DFT results

At the HSE06 hybrid DFT level, the Ca-Pt-Al compound CaPtAl₃ (space group I4mm, No. 107) shows a lowest optical phonon frequency at Γ (imaginary shown as negative) of 112.3 cm-1.
At the GGA-PBEsol level, ordered ZnS₀.₅Se₀.₅ (space group Cm, No. 8) (uniaxial strain ∥ [100]: -0.5%) shows a conduction-band effective mass of 0.13 mₑ.
At the PBEsol+DMFT at 600 K with a fixed double counting level, the nickel palladium boride Ni₃Pd₉B₂ (space group P3̄m1, No. 164) (double counting: fixed, bands: pbesol, kelvin: 600) shows a magnetic-ion contribution to the states at the poorer edge of the DMFT gap (0 if there is no gap or a wide band sets it) of 0.00 %.
At the r2SCAN+rVV10 with HSE06 band edges level, F-43m AlP(110) on P-43m Cu3NbSe4(110) shows a VBO (AlP − Cu₃NbSe₄) of -0.55 eV and a CBO (AlP − Cu₃NbSe₄) of -0.43 eV.
According to r2SCAN meta-GGA, the Ni-Pd compound Ni₂Pd (space group I4/mmm, No. 139) has a 3d-projected electron count per Ni site in the occupied bands of 8.8, an occupied Ni 3d band center relative to the Fermi level of -2.11 eV, a 4d-projected electron count per Pd site in the occupied bands of 9.3 and an occupied Pd 4d band center relative to the Fermi level of -3.24 eV.
At the r2SCAN+U and HSE06 level, hexagonal FeYO₃ (space group P6₃/mmc, No. 194) shows an optical dielectric constant of 4.43, an ionic permittivity of 16.0, an optical refractive index of 2.10, a linear birefringence of 0.006, a below-gap reflectance of 0.127 and an electronic polarizability volume of 8.03 Å³ per formula unit. In the lab, FeYO3 (Pnma) shows a size of the birefringence of 0.034 (single crystal, n_a - n_b, light along c, wavelengths 1100-1800 nm; later compensator data somewhat smaller, polarization rotation spectrum).
At the r2SCAN meta-GGA level, the Hf-Pd-Al compound Hf₂Pd₉Al (space group P4/mmm, No. 123) shows a ρλ product along the least favorable axis of 36.0 ×10⁻¹⁶ Ω m².
At the r2SCAN meta-GGA level, Pd₄Sr₂GeAs₃ (space group P4̄m2, No. 115) shows a bare conduction-electron plasma energy Ep of 4.36 eV, a lowest principal unscreened plasma frequency of 3.57 eV, a first (lowest) plasmon energy of 13.83 eV, a LSPR quality factor −ε′/ε″ (λ = 633 nm) of 0.96, a percentage of solar radiation absorbed by an opaque slab of 38 % and a visible light transmission (VLT) through a 10 nm film of 50 %.
At the DFT-LDA level, the lead magnesium sulfide Pb₄MgS₅ (space group R3̄m, No. 166) (cell parameters taken from Pb₄CdS₅) shows a calculated smallest direct gap of 0.452 eV.
According to HISS+SOC, the (110) surface of HgSnBi2 (space group Fm-3m) (8.1 Å film) has a calculated E_gap of 0.00 eV.
According to r2SCAN meta-GGA, the manganese palladium telluride MnPd₂Te₂ (space group Ibam, No. 72) has a mean Bader basin volume V_Bader of Mn of 12.0 Å³, a mean Bader basin volume V_Bader of Pd of 19.4 Å³ and a mean Bader basin volume V_Bader of Te of 26.4 Å³.
At the r2SCAN meta-GGA level, LaSe₂F (space group C2/m, No. 12) shows a formation energy from the elements of -2.45 eV atom⁻¹.
At the r2SCAN meta-GGA level, the Rh 3d core level of strontium zinc rhodium oxide Sr₃ZnRhO₆ (space group R3̄c, No. 167) (reference: rhodium, in space group 225) shows a core-level binding energy shift due to initial-state effects of 0.75 eV.
At the r2SCAN meta-GGA level, the lutetium cobalt silicide Lu₂Co₃Si₅ (space group C2/c, No. 15) shows a 3p-projected electron count per Si site in the occupied bands of 2.8 and an occupied Si 3p band center relative to the Fermi level of -4.28 eV.
According to r2SCAN meta-GGA, BaSrAuGa (space group Amm2) has a R(450 nm) of 41 %, a R(550 nm) of 45 %, a R(633 nm) of 49 % and a R(650 nm) of 51 %.
At the r2SCAN+D3(BJ)+SOC level, V₄SiSb₂ (space group C2/c, No. 15) shows a N(E) within ~0.4 eV of EF of 0.781 states/eV per atom.
At the r2SCAN meta-GGA level, the Hf-Nb-Ni compound HfNbNi₆ (space group P6̄m2, No. 187) shows a calculated E_gap of 0.00 eV.
According to HSE06 hybrid DFT, BiInO3 (space group Pmc21) has a volume per atom of 15.5 Å³ per atom. In experiments on BiInO3 (Pna21), the volume is 13.99 Å³/atom (diffraction).
At the r2SCAN meta-GGA level, Sr3Mg2Al7 (space group R-3m) shows a bare conduction-electron plasma energy Ep of 4.61 eV, a lowest principal unscreened plasma frequency of 3.85 eV, a first (lowest) plasmon energy of 12.36 eV, a LSPR quality factor −ε′/ε″ (λ = 633 nm) of 0.29, a percentage of solar radiation absorbed by an opaque slab of 34 % and a visible light transmission (VLT) through a 10 nm film of 19 %.
According to HSE06+SOC, holes in Ca₂GeSiN₄ (space group I4̄, No. 82) has a thermoelectric power (TEP) at 300 K with doping of 1e+18 per cubic centimetre of 657 μV/K, a thermoelectric power (TEP) at 300 K with doping of 1e+19 per cubic centimetre of 461 μV/K, a thermoelectric power (TEP) at 300 K with doping of 1e+20 per cubic centimetre of 277 μV/K and a thermoelectric power (TEP) at 300 K with doping of 1e+21 per cubic centimetre of 142 μV/K.
At the r2SCAN+rVV10 level, a cubic ScAs(100)/tetragonal FePt(001) junction shows a work of separation per unit area of 3.10 J/m2, a shortest interatomic distance across the interface of 2.61 Å and a work function difference (ScAs minus FePt) of -0.21 eV.
At the r2SCAN+U shifted to the HSE06 gap level, K₃CrCO₇P (space group P2₁/m, No. 11) shows a nb(589 nm) of 1.56, a principal refractive index at 589 nm (13° from a) of 1.61 and a 589 nm refractive index for polarization 15° off the c-axis of 1.62.
According to r2SCAN with HSE06 band edges, Nb at the Mo position in aluminum molybdenum oxide Al₂MoO₆ (space group P4₂/mnm, No. 136) (remark: further charges may be stable) has a spectral width of the emission at T = 300 K (e⁻ capture, initial q = 0) of 0.60 eV.
According to HSE06 hybrid DFT, the barium nickel chloride BaNiCl₆ (space group R3̄m, No. 166) (under 2 GPa pressure) has a calculated E_gap of 0.90 eV.